According to HSE06, ordered Sr₃As₀.₅P₁.₅ [P2₁/c, No. 14] has a computed band gap of 1.60 eV.
According to HSE06, TaFe₄Co [F4̄3m, No. 216] has a computed band gap of 0.00 eV.
According to HSE06, MgAl₂Se₄ [P4̄2m, No. 111] has a computed band gap of 3.13 eV.
At the TM level, Mo₄Cr₃WMn₄In₄ [P4̄3m, No. 215] (remark: doubtful) shows a computed band gap of 0.00 eV.
At the evGW0@PBEsol level, KBeBr₃ [Cmc2₁, No. 36] shows a computed band gap of 6.85 eV.
At the rVV10 level, C₄₈H₂₆N₂₀ [P1̄, No. 2] (remark: doubtful: the gap is so narrow that the bands may be crossed or inverted) shows a computed band gap of 0.06 eV.
At the LDA level, TiO₂ [P6₂22, No. 180] (started as P3221) shows a computed band gap of 3.40 eV. When TiO2 (anatase, I41/amd) is measured, the band gap is 3.2 eV.
According to r2SCAN, AgAu₅Al [P4/mmm, No. 123] has a computed band gap of 0.00 eV.
According to r2SCAN+D3(BJ), TlGaAlP₃ [P3m1, No. 156] (on the lattice of InGaAlP3) has a computed band gap of 1.06 eV.
At the r2SCAN level, PbZn₃Se₂Te₂ [Cm, No. 8] shows a computed band gap of 1.23 eV.
According to HSE06, RbNpO₂(CO₃) [Pmn2₁, No. 31] has a computed band gap of 3.97 eV.
According to HSE06, a (100) film of Zr2AlSi2 (about 8 Å thick (on the ordered crystal's own axes), with Sn for the outermost Al) has a computed band gap of 0.00 eV.
According to HSE06, W₃Zn₃O₈ [R3̄m, No. 166] has a computed band gap of 0.00 eV.
At the r2SCAN level, Cu₆OF₁₁ [P1, No. 1] shows a computed band gap of 0.40 eV.
According to HSE12, NaZn₂GaO₄ [I4̄2m, No. 121] has a computed band gap of 3.85 eV.
According to r2SCAN0, Ca₂Mg₅Si₈O₂₂(OH)₂ [C2/m, No. 12] has a computed band gap of 8.15 eV.
According to r2SCAN, V₅WRh₂ [Amm2, No. 38] has a computed band gap of 0.00 eV.
At the PBEsol level, NaHg₂AlS₄ [I4̄2m, No. 121] shows a computed band gap of 0.95 eV.
According to G0W0 with spin-orbit coupling, SbO₂ [Pna2₁, No. 33] has a computed band gap of 3.92 eV. Experiment gives it a band gap of 3.26 eV (powder, UV-vis absorption at room temperature).
According to HSE06, SrS₃ [Pmma, No. 51] has a computed band gap of 1.24 eV.
At the HSE06 level, Tl₂PuO₂Cl₄ [C2/m, No. 12] shows a computed band gap of 2.13 eV.
According to r2SCAN, SrHfAs₂ [R3̄m, No. 166] has a computed band gap of 0.00 eV.
According to HSE06, Lu2O2(SO4) [C2/c] has a computed band gap of 7.27 eV.
At the HSE06 level, zircon-type BTaO₄ shows a computed band gap of 5.19 eV.